Calculated properties

| crystal | space group | system | expt. | functional | remark | result |
|---|---|---|---|---|---|---|
| CaPdPt$_2$O$_6$ | No. 65 | - | - | r²SCAN | - | ion-clamped dielectric constant 8.98; ionic dielectric constant 3.93; optical refractive index 3.00; optical birefringence 0.219; normal-incidence reflectivity from ε$_∞$ 0.250; α$_e$ 20.5 Å³ per formula unit |
| LiFeSn2O6 | R3 | spins 120° spiral | - | GGA-PBEsol | - | total magnetic moment per atom 0.00 Bohr magnetons per atom |
| AuAlSeS | No. 28 | - | - | LDA | - | m$_h$* (harmonic average over directions) 0.272 m₀; highest Γ-point phonon frequency of the simulation cell 483.7 cm^-1 |
| Mn$_2$GaC MAX phase | - | - | - | r2SCAN+DMFT at 600 K with a fixed double counting, paramagnetic | - | DMFT-calculated electronic gap of the paramagnet 0.0 eV; max. local √⟨m_z²⟩ (DMFT) 2.39 μB; largest PM-state long-lived site magnetic moment along one axis calculated with DMFT 1.51 μB |
| bilayer TaSe2I2 | - | - | - | r2SCAN+rVV10 | - | normal traction–separation stiffness 36.1 GPa/nm; interfacial shear stiffness 8.39 GPa/nm; vertical distance between the layers' facing surface atoms 2.63 Å |
| MnCo$_2$Sn$_3$ | No. 65 | - | - | GGA-PBEsol | - | ħω_p for each spin channel 1.8 eV; single-spin density of states at the Fermi energy 0.25 per eV per atom; electron-phonon coupling strength for carriers of either spin 0.34; transport electron-phonon coupling constant for each spin channel 0.31 |
| C8H9NSe | P-1 | - | - | HSE06+D3(BJ) | doubtful: the cell isn't fully relaxed | cell volume per atom 10.4 Å3/atom |
| 2H-WSe2 | P63/mmc | +1.5% uniaxial strain along [11-20] | unstrained WSe2 (P63/mmc): volume = 20.15 Å³/atom (diffraction) | rev-vdW-DF2 | - | cell volume per atom 20.8 Å3/atom |
| Zr$_2$Ru$_3$Si$_4$ | No. 15 | - | - | r²SCAN | - | ρ × λ (worst axis) 81.5 ×10⁻¹⁶ Ω m² |
| iron phosphate (FePO$_4$) | No. 181 | - | - | r2SCAN + spin-orbit coupling | - | magneto-crystalline anisotropy energy density K$_{MCA}$ -0.096 MJ/m³; magnetic anisotropy energy (MAE) -0.057 meV per magnetic atom |
| calcium thioaluminate (CaAl$_2$S$_4$) | No. 97 | - | - | r2SCAN+U, at the ground state's structure | - | estimated depth of the Ce³⁺ 5d level below the conduction band edge 1.62 eV |
| (10$\bar{1}$0) AcOH surface | No. 166 | 6.0 Å thick film | - | GGA-PBEsol | - | z$_{max}$ − z$_{min}$ of the slab's atomic positions 6.084 Å; shortest interatomic distance 2.141 Å |
| La2CuIrO6 | C2/m | - | - | r2SCAN+U | - | modulus of the Cu atomic spin moment with SO coupling 0.64 μB; modulus of the Ir atomic spin moment with SO coupling 0.47 μB |
| Sr5Sn2P6 | Pbam | - | - | r2SCAN+rVV10 | - | ρ 4.11 g cm⁻³; formation energy ΔE$_{cp}$ relative to the most competing phases -5 meV atom⁻¹; cohesive energy E$_c$ 3.97 eV atom⁻¹ |
| La$_3$Au$_4$Si$_2$ | No. 12 | - | - | r²SCAN | metallic, and in good metals electrons carry most of the heat | B/G ratio 2.43; longitudinal acoustic velocity 3.78 km/s; speed of sound (transverse waves) 1.95 km/s; v$_m$ 2.18 km/s; Debye temp. 226 K; amorphous limit of the lattice thermal conductivity 0.52 W/mK |
| MgAuPtAl | No. 216 | - | - | HSE | - | density of states within about 0.2 eV of the Fermi energy 0.237 states/eV per atom; average electron speed at the Fermi level 13.72 10⁵ m/s |